Simulation summary

triclinic Ba(OH)I·4H2O in P-1 by r²SCAN+rVV10 => maximum phonon frequency 3699 cm-1, highest LO phonon frequency at Γ 3699 cm-1, DOS-weighted average phonon frequency ωav 1044 cm-1, Debye characteristic temperature from the first moment of the phonon spectrum 2004 K, widest phononic band gap 968 cm-1, ZPE 194.2 meV atom⁻¹
monoclinic Ba2SrUO6 in P2_1/c by DFT (r2SCAN) => maximum phonon frequency 713 cm-1, DOS-weighted average phonon frequency ωav 251 cm-1, Debye characteristic temperature from the first moment of the phonon spectrum 482 K, widest phononic band gap 68 cm-1, ZPE 46.7 meV atom⁻¹, constant-volume specific heat capacity at 298 K 0.308 J/(g K)
monoclinic YIrO5 in C2/c by DFT (r2SCAN) (remark: has imaginary modes; may be too low, without LO-TO splitting) => maximum phonon frequency 853 cm-1
tetragonal Nb4CoP in P4/mcc by DFT (r2SCAN) => maximum phonon frequency 349 cm-1, DOS-weighted average phonon frequency ωav 199 cm-1, Debye characteristic temperature from the first moment of the phonon spectrum 382 K, widest phononic band gap 0 cm-1, ZPE 37.1 meV atom⁻¹, constant-volume specific heat capacity at 298 K 0.298 J/(g K)
VSiF6 in R-3 by r²SCAN+U => maximum phonon frequency 849 cm-1, highest LO phonon frequency at Γ 849 cm-1, DOS-weighted average phonon frequency ωav 380 cm-1, Debye characteristic temperature from the first moment of the phonon spectrum 730 K, widest phononic band gap 114 cm-1, ZPE 70.8 meV atom⁻¹
orthorhombic PbIn2S4 in Pnma by DFT (r2SCAN) => maximum phonon frequency 328 cm-1, DOS-weighted average phonon frequency ωav 165 cm-1, Debye characteristic temperature from the first moment of the phonon spectrum 317 K, widest phononic band gap 0 cm-1, ZPE 30.7 meV atom⁻¹, constant-volume specific heat capacity at 298 K 0.289 J/(g K)
monoclinic CsRbAuSb in P2_1/m by r²SCAN+rVV10 => maximum phonon frequency 185 cm-1, highest LO phonon frequency at Γ 185 cm-1, DOS-weighted average phonon frequency ωav 72 cm-1, Debye characteristic temperature from the first moment of the phonon spectrum 137 K, widest phononic band gap 26 cm-1, ZPE 13.3 meV atom⁻¹
tetragonal LaZnSbO in P4/nmm by DFT (r2SCAN) (remark: may be too low, without LO-TO splitting) => maximum phonon frequency 485 cm-1
trigonal RbCu3Se2 in P-3m1 by r²SCAN+rVV10 => maximum phonon frequency 346 cm-1, highest LO phonon frequency at Γ 345 cm-1, DOS-weighted average phonon frequency ωav 131 cm-1, Debye characteristic temperature from the first moment of the phonon spectrum 250 K, widest phononic band gap 43 cm-1, ZPE 24.3 meV atom⁻¹
rhombohedral LaZnSbS in R-3m by r²SCAN+rVV10 (remark: may be too low, without LO-TO splitting) => maximum phonon frequency 296 cm-1
rhombohedral MgCd4Se5 in R3m by r²SCAN+rVV10 => maximum phonon frequency 318 cm-1, highest LO phonon frequency at Γ 318 cm-1, DOS-weighted average phonon frequency ωav 137 cm-1, Debye characteristic temperature from the first moment of the phonon spectrum 263 K, widest phononic band gap 53 cm-1, ZPE 25.5 meV atom⁻¹
orthorhombic B2SO6 in Ibam by DFT (r2SCAN) => maximum phonon frequency 1470 cm-1, highest LO phonon frequency at Γ 1470 cm-1, DOS-weighted average phonon frequency ωav 638 cm-1, Debye characteristic temperature from the first moment of the phonon spectrum 1224 K, widest phononic band gap 81 cm-1, ZPE 118.6 meV atom⁻¹
orthorhombic Ca2PtO4 in Cmmm by DFT (r2SCAN) => maximum phonon frequency 608 cm-1, highest LO phonon frequency at Γ 608 cm-1, DOS-weighted average phonon frequency ωav 346 cm-1, Debye characteristic temperature from the first moment of the phonon spectrum 663 K, widest phononic band gap 0 cm-1, ZPE 64.3 meV atom⁻¹
alpha-WSi2 by DFT (r2SCAN) => maximum phonon frequency 468 cm-1, DOS-weighted average phonon frequency ωav 281 cm-1, Debye characteristic temperature from the first moment of the phonon spectrum 539 K, widest phononic band gap 45 cm-1, ZPE 52.2 meV atom⁻¹, constant-volume specific heat capacity at 298 K 0.265 J/(g K) [experiment: Debye temperature = 715 K]
C15 Laves phase BaRh2 by DFT (r2SCAN) => maximum phonon frequency 181 cm-1, DOS-weighted average phonon frequency ωav 99 cm-1, Debye characteristic temperature from the first moment of the phonon spectrum 189 K, widest phononic band gap 0 cm-1, ZPE 18.3 meV atom⁻¹, constant-volume specific heat capacity at 298 K 0.214 J/(g K) [experiment: Debye temperature = 178 K (calorimetric, T³ term of the low-temperature heat capacity)]
orthorhombic Tm2Cu2O5 in Pna2_1 by DFT (r2SCAN) => maximum phonon frequency 647 cm-1, highest LO phonon frequency at Γ 643 cm-1, DOS-weighted average phonon frequency ωav 312 cm-1, Debye characteristic temperature from the first moment of the phonon spectrum 599 K, widest phononic band gap 26 cm-1, ZPE 58.0 meV atom⁻¹
tetragonal Ba11In6O3 in I4/mcm by DFT (r2SCAN) => maximum phonon frequency 284 cm-1, DOS-weighted average phonon frequency ωav 93 cm-1, Debye characteristic temperature from the first moment of the phonon spectrum 179 K, widest phononic band gap 8 cm-1, ZPE 17.3 meV atom⁻¹, constant-volume specific heat capacity at 298 K 0.217 J/(g K)
monoclinic BaCaCuO3 in C2/m by DFT (r2SCAN) => maximum phonon frequency 568 cm-1, highest LO phonon frequency at Γ 568 cm-1, DOS-weighted average phonon frequency ωav 263 cm-1, Debye characteristic temperature from the first moment of the phonon spectrum 504 K, widest phononic band gap 0 cm-1, ZPE 48.9 meV atom⁻¹
monoclinic Co(O2)F2 in P2/c by r²SCAN+U+rVV10 => maximum phonon frequency 1615 cm-1, DOS-weighted average phonon frequency ωav 301 cm-1, Debye characteristic temperature from the first moment of the phonon spectrum 577 K, widest phononic band gap 1110 cm-1, ZPE 56.0 meV atom⁻¹, constant-volume specific heat capacity at 298 K 0.810 J/(g K)
Cu2SO4 in C2/c by DFT (r2SCAN) => maximum phonon frequency 1145 cm-1, highest LO phonon frequency at Γ 1145 cm-1, DOS-weighted average phonon frequency ωav 423 cm-1, Debye characteristic temperature from the first moment of the phonon spectrum 812 K, widest phononic band gap 286 cm-1, ZPE 78.7 meV atom⁻¹
triclinic BaAg2GeSeS3 in P1 by r²SCAN+rVV10 => maximum phonon frequency 407 cm-1, highest LO phonon frequency at Γ 407 cm-1, DOS-weighted average phonon frequency ωav 159 cm-1, Debye characteristic temperature from the first moment of the phonon spectrum 305 K, widest phononic band gap 83 cm-1, ZPE 29.6 meV atom⁻¹
monoclinic MgSi16O32 in P2/m by DFT (r2SCAN) => maximum phonon frequency 1257 cm-1, DOS-weighted average phonon frequency ωav 552 cm-1, Debye characteristic temperature from the first moment of the phonon spectrum 1059 K, widest phononic band gap 227 cm-1, ZPE 102.7 meV atom⁻¹, constant-volume specific heat capacity at 298 K 0.745 J/(g K)
AlB2-type VB2 in P6/mmm by DFT (r2SCAN) => maximum phonon frequency 974 cm-1, DOS-weighted average phonon frequency ωav 542 cm-1, Debye characteristic temperature from the first moment of the phonon spectrum 1040 K, widest phononic band gap 112 cm-1, ZPE 100.8 meV atom⁻¹, constant-volume specific heat capacity at 298 K 0.612 J/(g K) [experiment: Debye temperature = 880 K]
trigonal YInTeO6 in P-31c by DFT (r2SCAN) => maximum phonon frequency 726 cm-1, highest LO phonon frequency at Γ 726 cm-1, DOS-weighted average phonon frequency ωav 369 cm-1, Debye characteristic temperature from the first moment of the phonon spectrum 709 K, widest phononic band gap 34 cm-1, ZPE 68.7 meV atom⁻¹